Calculated properties

Calculations on NiPt5Cu4Ga2 (space group C2/m) (at 12 GPa) with hybrid DFT (HSE06) yield a calculated bandgap energy of 0.00 eV.

Measurements on HgO (Pnma) find a band gap of 2.2 eV (at an unstated temperature). Calculations on cinnabar-type HgO with HSE06+D3 yield a calculated bandgap energy of 2.69 eV.

Calculations on VS (space group P-6m2) with DFT (r2SCAN) yield a calculated bandgap energy of 0.00 eV.

In experiments on In2S3 (beta, tetragonal, I41/amd), the band gap is 2.0 eV (single crystal, optical absorption). With TASK, we obtain for In2S3 (space group R-3c) a calculated bandgap energy of 1.79 eV.

Calculations on Sc4La3BiO12 (space group P1) (+2% biaxial strain in the (001) plane, other dimensions held) with r2SCAN+D3(BJ)-ATM yield a calculated bandgap energy of 3.92 eV.

With HSEsol, we obtain for TiMoS₃Te (space group P3m1) (pressurized to 4 GPa) a calculated bandgap energy of 0.00 eV.

Calculations on Pt₅ZnP (platinum zinc phosphide) (space group P4/mmm) with hybrid DFT (HSE06) yield a calculated bandgap energy of 0.00 eV.

Calculations on the Mg-Pt-Zn-Ga compound MgPt₂Zn₂Ga₂ (space group R3̄m) with DFT-PBEsol yield a calculated bandgap energy of 0.00 eV.

Calculations on Sn₂ZrS₄Te₂ (space group P3̄m1) (pressurized to 8 GPa) with HSEsol yield a calculated bandgap energy of 0.00 eV.

Calculations on RbPrHgSe₃ (rubidium praseodymium mercury selenide) (space group Cmcm) with hybrid DFT (HSE06) (remark: 4f levels left out) yield a calculated bandgap energy of 2.14 eV.

With rMS-RPBEl, we obtain for Nb₃C₄ (niobium carbide) (space group Immm) a calculated bandgap energy of 0.00 eV.

Calculations on CrGeSe₄ (space group C2/m) with hybrid DFT (HSE06) yield a calculated bandgap energy of 0.00 eV.

With GW (G0W0@r2SCAN), we obtain for BaCo₂(AsO₄)₂ (space group R3̄) a calculated bandgap energy of 3.09 eV.

With r2SCAN+rVV10, we obtain for K2CaInSb2 (space group Ibam) a calculated bandgap energy of 0.00 eV.

Calculations on BaAl₂Ga₂O₇ (barium aluminum gallium oxide) (space group P6₃/m) (pressurized to 3 GPa) with RS-DDH yield a calculated bandgap energy of 7.18 eV.

With DFT (r2SCAN), we obtain for CdTi(PO₄)₂ (space group C2/m) a calculated bandgap energy of 2.59 eV.

In the lab, Sr2YTaO6 (P21/c) shows a band gap of 4.7 eV (powder, diffuse reflectance). With HSEsol, we obtain for double perovskite Sr₂YTaO₆ a calculated bandgap energy of 5.49 eV.

With hybrid DFT (HSE06), we obtain for Ga₃O₃N (space group Imm2) a calculated bandgap energy of 2.38 eV.

With SCAN0, we obtain for ordered RbKZnSn₀.₅Si₀.₅ (space group Amm2) a calculated bandgap energy of 1.53 eV.

Experimentally, GeO2 (rutile, P42/mnm) has a band gap of 4.68 eV (10 K, optical absorption). Calculations on pyrite-type GeO₂ with vdW-DF3-opt1 yield a calculated bandgap energy of 1.25 eV.

With hybrid DFT (HSE06), we obtain for Li2MgGeS4 (space group Pmn21) a calculated bandgap energy of 3.86 eV.

When unstrained CuBS2 (I-42d) is measured, the band gap is 3.61 eV (powder, UV-Vis diffuse reflectance). Calculations on chalcopyrite CuBS₂ (under uniaxial strain of -1% in the [110] direction) with hybrid DFT (HSE06) yield a calculated bandgap energy of 2.83 eV.

With hybrid DFT (HSE06), we obtain for SrNb₅Se₈ (strontium niobium selenide) (space group C2/m) a calculated bandgap energy of 0.00 eV.

Calculations on Co₂PtTiGe (cobalt platinum titanium germanide) (space group Amm2) (pressurized to 6 GPa) with PBEsol+DMFT yield a calculated bandgap energy of 0.00 eV.